DFT results

Hf₅NbRu₄ (P4/mmm, tetragonal) was studied in r2SCAN, where its states at the Fermi level equals 0.41 per eV per atom.
Within r2SCAN, BiP5O14 (Pnma) is found to have a volume of 13.0 Å³/atom.
Sr₂IrPdAl₄ (Amm2, orthorhombic) was studied in r2SCAN, where its elastic constant (C11) equals 119 GPa, its elastic constant (C12) equals 56.8 GPa, its elastic constant (C13) equals 33.5 GPa, its elastic constant (C22) equals 150 GPa, its elastic constant (C23) equals 21.7 GPa and its elastic constant (C33) equals 81.4 GPa.
Oxygen at the sulfur position in stibnite antimony sulfide (Pnma, orthorhombic) (site 4c at 0.2 0.25 0.31) was studied in r²SCAN+rVV10 with HSE06 band edges, where its transition level above valence band (0/-2) equals 1.62 eV and its transition level below conduction band (0/-2) equals 0.20 eV.
Within r²SCAN+rVV10, Mg₉FeO₁₀(OH)₂ (P3m1, trigonal) is found to have a volume of 9.2 Å³/atom.
Within r2SCAN, SmZrF₇ (P2₁, monoclinic) (at 300 K) is found to have a lattice thermal conductivity of 1.0 W/(m K), an isotopically pure lattice thermal conductivity of 1.0 W/(m K), a lattice thermal conductivity in 100 nm grains of 0.98 W/(m K), a lattice thermal diffusivity of 0.45 mm²/s, an isochoric heat capacity of 2.20 MJ/(m³ K) and a heat capacity weighted anharmonic linewidth percent of frequency of 7.9.
Within r²SCAN+D3(BJ), KB3S5 (P1) (+2.4% uniaxial strain along [010], other dimensions held) is found to have a computed band gap of 2.91 eV.
Cs2RbRhF6 (R-3) was studied in r2SCAN, where its volume equals 19.8 Å³/atom.
The 193Ir Mössbauer spectrum of IrPS (Pca21) was studied in r2SCAN, where its isomer shift against Ir metal (Ir) equals 0.02 mm/s.
A (111)-oriented surface of TiCuSiAs (P4/nmm, tetragonal) was studied in r2SCAN, where its work function equals 4.50 eV.
Within r²SCAN+rVV10 with HSE06 band edges, a hexagonal Si₃N₄ (101̄0)/RuP₂ (010) stack is found to have a valence offset (film less substrate) of -1.99 eV and a conduction offset (film less substrate) of 2.75 eV.
Within r²SCAN+rVV10, C₂₂H₁₆Cd₂N₆O₈ (P1̄, triclinic) is found to have a shear modulus of 10.6 GPa, a Young's modulus of 27.3 GPa, a Poisson ratio of 0.29, a density of 2.14 g/cm³, a hydrostatic bulk modulus of 16.7 GPa and a universal anisotropy index of 4.4.
Zr₃GeC₂ (P6₃/mmc, hexagonal) was studied in r2SCAN, where its mean interband ε2 from 800 to 2500 nm equals 22.
Within r2SCAN, triiron aluminide (P4/mmm, tetragonal) is found to have a log moment slope with log volume of 0.68 and a hydrostatic bulk modulus of 151 GPa. Measurements on Fe3Al (Fm-3m) find a bulk modulus of 144 GPa (single crystal, single-crystal elastic constants).
Within r²SCAN+rVV10, Na2RaSnS4 (I-42m) is found to have an electron mass (in the ab plane) of 0.37 m_e and an electron mass (along c) of 0.38 m_e.
Co5RhPt6 (Immm) was studied in r2SCAN, where its magnetisation equals 0.97 T and its spin polarisation at Fermi level equals -31 %.